formula & space group & system & theory & remark & result & lab value \\
\hline
(SnO$_2$)$_{0.488}$(In$_2$O$_3$)$_{0.22}$(SiO$_2$)$_{0.293}$ glass & - & - & r²SCAN+rVV10 & a learned potential made the glass; this method failed its lab check; its conductivities tend to be low & Allen–Feldman (AF) thermal conductivity at T = 300 K 0.676 W m-1 K-1; thermal diffusivity κ/(ρc) at 300 K 0.290 mm²/s & - \\
Bi$_4$SiSe$_7$ & P-3m1, #164 & p-type carriers & HSE06 + spin-orbit coupling & - & Seebeck coefficient S at T = 300 K and doping concentration 1e+18 cm⁻³ 475 uV/K; Seebeck coefficient S at T = 300 K and doping concentration 1e+19 cm⁻³ 310 uV/K; Seebeck coefficient S at T = 300 K and doping concentration 1e+20 cm⁻³ 177 uV/K & - \\
SrNiSn3 & Cmmm & - & r²SCAN & - & mean atoms-in-molecules (AIM) charge on Sr 1.36 e; mean atoms-in-molecules (AIM) charge on Ni -0.57 e; mean atoms-in-molecules (AIM) charge on Sn -0.27 e & - \\
La$_3$Y$_2$Ga$_3$O$_{12}$ & Ia-3d, #230 & - & r²SCAN & - & shear modulus μ 63.4 GPa; elastic modulus (E) 165 GPa; Poisson's coefficient ν 0.30; ρ$_{calc}$ 5.85 g/cm3; K 141 GPa; elastic anisotropy index Aᵁ 0.10 & - \\
double perovskite Ba$_2$YRuO$_6$ & - & - & r²SCAN & - & asymptotic Curie temperature -265 K & Curie-Weiss temperature = -571 K \\
C$_{12}$H$_{14}$CuN$_4$O$_4$ & P2$_1$, #4 & - & r²SCAN+rVV10 & - & ratio of bulk modulus to shear modulus 2.82; longitudinal wave velocity 3.62 km s⁻¹; v$_t$ 1.78 km s⁻¹; average sound speed v$_{avg}$ 1.99 km s⁻¹; Debye temperature T$_D$ 281 K; minimal lattice thermal conductivity (k$_{min}$) 0.89 W m-1 K-1 & - \\
Ge$_{13}$Sb$_{15}$Te$_{48}$Se$_{24}$ glass & - & - & r²SCAN+rVV10 & a learned potential made the glass; this method failed its lab check; its conductivities tend to be low & Allen–Feldman (AF) thermal conductivity at T = 300 K 0.133 W m-1 K-1; thermal diffusivity κ/(ρc) at 300 K 0.112 mm²/s & - \\
CsSbO2 & C2/c & at 300 K & r²SCAN & - & median phonon MFP for thermal transport 5.4 nm; thermal-conductivity-weighted median phonon group velocity 1.9 km s⁻¹; κ-weighted median phonon relaxation time 4.1 ps & - \\
Rb2TeS2 & Cmc21 & +2% biaxial strain in the (001) plane & DFT-LDA & - & theoretical energy gap 0.97 eV & - \\
Li$_4$SnS$_4$ & Pnma, #62 & - & r²SCAN & - & r.m.s. amplitude of vibration of sulfur parallel to the a axis at 298 K 0.120 Å; root-mean-square displacement of sulfur atoms along b at 298 K 0.118 Å; r.m.s. amplitude of thermal vibration of S along the c-axis at T = 298 K 0.119 Å & - \\
sinoite (Si$_2$N$_2$O) & - & P$_{Si}$–H$_{i}$ complex & HSE & - & μ$_{spin}$(q = 0) 0 μB; μ$_{spin}$(q = -2) 0 μB & - \\
CaAs2O6 & P-31m & interstitial O, in the growth that favours it most & r²SCAN with HSE06 band edges & further charges may be stable & charge-state -2 formation energy (E$_F$ at the VB maximum) 12.71 eV & - \\
Cs$_2$TlPb$_2$F$_7$ & C2/m, #12 & - & r²SCAN & - & theoretical energy gap 3.38 eV & - \\
ScZr$_2$P$_3$ & Pnma, #62 & - & r²SCAN & - & real part of the dielectric function at 633 nm 3.2; Im(ε) at 633 nm 7.6 & - \\
TiMoZn$_4$ & F-43m, #216 & - & r²SCAN & - & volume-normalised absorption cross-section of a small spherical particle in water over 400–700 nm 12 μm²/μm³; volume-normalised absorption cross-section of a small spherical particle in water over 700–1350 nm 4.3 μm²/μm³ & - \\
Rb$_2$TeCl$_4$I$_2$ & I4/m, #87 & - & r²SCAN & without LO-TO splitting & highest-frequency Γ mode without LO–TO splitting 260 cm⁻¹ & - \\